{"compound": "C₂₁H₁₆O₃", "space_group": "P2₁, monoclinic", "method": "r2SCAN+rVV10", "electron DOS effective mass [mₑ]": 10, "effective density of states in the conduction band at room temperature [cm⁻³]": 8.3e+20, "energy separation to the next conduction band [eV]": 0.00, "hole mass [mₑ]": 10, "hole density-of-states effective mass [mₑ]": 7.0, "Nv at room temperature [cm⁻³]": 4.6e+20}
{"compound": "CuGaTeS", "space_group": "Cc, monoclinic", "system": "Te vacancy defect", "method": "HSE06", "remark": "further charges may be stable", "trap level Et − Ev (0/+2) [eV]": 0.24, "trap depth Ec − Et (0/+2) [eV]": 1.39, "trap level Et − Ev (-2/0) [eV]": 1.22, "trap depth Ec − Et (-2/0) [eV]": 0.41}
{"compound": "Cu₃Ir₄Ge₂", "space_group": "P-3m1, trigonal", "method": "PBEsol", "remark": "without LO-TO splitting", "highest phonon wavenumber at q = 0 (without LO–TO splitting) [cm^-1]": 251}
{"compound": "columbite-type ZnV₂O₆", "system": "H interstitial", "method": "DD-RSH-CAM", "trap level Et − Ev (0/+1) [eV]": 2.24, "trap depth Ec − Et (0/+1) [eV]": 1.96}
{"compound": "Na₃Tl₃ZnBr₈", "space_group": "R-3m, rhombohedral", "method": "r2SCAN+rVV10", "6s orbital population per Tl atom (occupied states)": 1.9, "occupied Tl 6s band center relative to the valence band maximum [eV]": -3.70, "6p orbital population per Tl atom (occupied states)": 0.8, "3d orbital population per Zn atom (occupied states)": 10, "occupied Zn 3d band center relative to the valence band maximum [eV]": -6.02, "4p orbital population per Br atom (occupied states)": 5.6}
{"compound": "CrPdAs", "space_group": "Pnma, orthorhombic", "system": "(010) facet, thickness t = 5.7 Å", "method": "HSE06", "near-Fermi-level density of states (DOS, window half-width ≈ 0.2 eV) [states/eV per atom]": 0.424, "spin polarization near the Fermi level [%]": -4.54, "largest atomic spin magnetic moment [Bohr magnetons]": 3.841}
{"compound": "Ba5SrAs4", "space_group": "Immm", "method": "r2SCAN+rVV10", "average Bader charge of Ba [e]": 1.26, "average Bader charge of Sr [e]": 1.45, "average Bader charge of As [e]": -1.93}
{"compound": "Ba₄BiAsBr₂", "space_group": "P2/m, monoclinic", "method": "r2SCAN+rVV10", "electron effective mass m* [mₑ]": 0.45}
{"compound": "β-Si3N4", "space_group": "P63/m", "method": "r²SCAN", "dω/dP of the highest-frequency phonon [cm-1/GPa]": 4.8, "γi of the highest-frequency mode": 1.15, "lowest mode Grüneisen parameter γi, excluding modes below 50 cm-1": -1.59, "bulk modulus (K) [GPa]": 255, "experimental value": "bulk modulus = 270 GPa (equation of state)"}
{"compound": "Nb₂W₄Si₅", "space_group": "Ibam, orthorhombic", "method": "r²SCAN", "reflectivity at 450 nm [%]": 47, "reflectivity at 550 nm [%]": 51, "reflectivity at 633 nm [%]": 52, "reflectivity at 650 nm [%]": 52}
{"compound": "CaZnOS", "space_group": "P6₃mc, hexagonal", "method": "r²SCAN", "r2SCAN phonon thermal conductivity in the a direction at room temperature from Boltzmann transport theory [W m-1 K-1]": 7.63, "b-axis κl at room temperature obtained by solving the BTE with the r²SCAN functional [W m-1 K-1]": 7.63, "κL,c(300 K) from DFT (r2SCAN) + phonon BTE [W m-1 K-1]": 6.00, "phonon mean free path at 50% cumulative lattice thermal conductivity at room temperature (BTE, r2SCAN) [nm]": 24.1, "r2SCAN-BTE orientationally averaged lattice thermal conductivity at room temperature in the isotopically pure limit [W m-1 K-1]": 7.24, "four-phonon scattering rate of heat-carrying phonons normalized to their total rate at room temperature (Boltzmann equation, r2SCAN functional) [%]": 8.6}
{"compound": "Bi₂RhSe₄Br", "space_group": "C2/m, monoclinic", "method": "r2SCAN+rVV10", "formation energy relative to the convex hull [meV/atom]": 33, "crystal binding energy relative to isolated atoms [eV per atom]": 3.41, "theoretical density [g/cm³]": 7.41, "formation energy E_f calculated with spin–orbit coupling (SOC) [eV per atom]": -0.453}